DFT results

Ca₆AsP₂I₃ in C2/m by PET-OMAD-S (machine-learned potential) -> volume 28.9 Å³/atom
CsHgSiTe₃ in P1̄ by PBEsol -> volume 35.7 Å³/atom
NbRh₂Be in P4/mmm by r²SCAN -> volume 13.1 Å³/atom
Al₄PAs₂Sb in Amm2 by PBEsol+D3(BJ) -> volume 23.5 Å³/atom
rock salt barium monoselenide, under 2 GPa by MS2 -> volume 34.7 Å³/atom [experiment: BaSe (Fm-3m) at ambient pressure: volume = 35.94 Å³/atom (diffraction)]
LiLuS₂ in I4₁/amd by r²SCAN -> volume 19.4 Å³/atom
body-centered cubic metallic lithium, under 0.5 GPa by MEAM (force field) -> volume 20.5 Å³/atom [experiment: Li (Im-3m) at ambient pressure: volume = 21.61 Å³/atom (293 K, diffraction)]
Pt₂AuCd₃ in P4/mmm by r²SCAN -> volume 17.6 Å³/atom
alpha-Zr in P63/mmc, at 4.5 GPa by EAM (force field) -> volume 22.4 Å³/atom [experiment: Zr (P63/mmc) at ambient pressure: volume = 23.28 Å³/atom (diffraction)]
Cs₂CeF₆ in P3̄m1 by PBE -> volume 22.4 Å³/atom
zinc blende cadmium(II) telluride, (001) in-plane biaxial strain of +2.4% by PBEsol -> volume 34.7 Å³/atom [experiment: unstrained CdTe (F-43m): volume = 34.01 Å³/atom (diffraction)]
SrZrF₆ (strontium hexafluorozirconate) in Cmme by PBE0 -> volume 13.9 Å³/atom
CsCl-type MgAg by LDA -> volume 17.0 Å³/atom [experiment: volume = 18.16 Å³/atom (diffraction)]
SrLaNiO4 in I4mm by r2SCAN+rVV10 -> volume 12.8 Å³/atom
NaCl-type yttrium monoarsenide by r²SCAN -> volume 24.7 Å³/atom [experiment: volume = 24.21 Å³/atom (diffraction)]
RuCoSi₄ in R3̄m, under 8 GPa by SevenNet-l3i5 (machine-learned potential) (remark: doubtful: it relaxed to a cell whose proportions differ from the given one's by over 8%) -> volume 13.2 Å³/atom
ScI₃Cl₂ in C2/c by r2SCAN+rVV10 -> volume 38.4 Å³/atom
alpha-MoB2 in P6/mmm, at 10 GPa by PET-OMAD-S (machine-learned potential) -> volume 8.3 Å³/atom [experiment: MoB2 (P6/mmm) at ambient pressure: volume = 8.36 Å³/atom (diffraction)]
LuIrSi in Pnma by r2SCAN+rVV10 -> volume 16.8 Å³/atom [experiment: volume = 16.97 Å³/atom (diffraction)]
Pb4TeSe3 in Pm-3m by PBEsol -> volume 29.7 Å³/atom
BeZn₂S₂Se in P3m1, (0001) in-plane biaxial strain of +3% by PBEsol+U -> volume 19.5 Å³/atom
Tl2I3Br in I4mm by r2SCAN+rVV10 -> volume 40.0 Å³/atom
K(AsF₆)Kr₂ in Fm3̄m by r²SCAN -> volume 19.6 Å³/atom
InGaAl₂N₄ in I4̄ by LDA -> volume 11.6 Å³/atom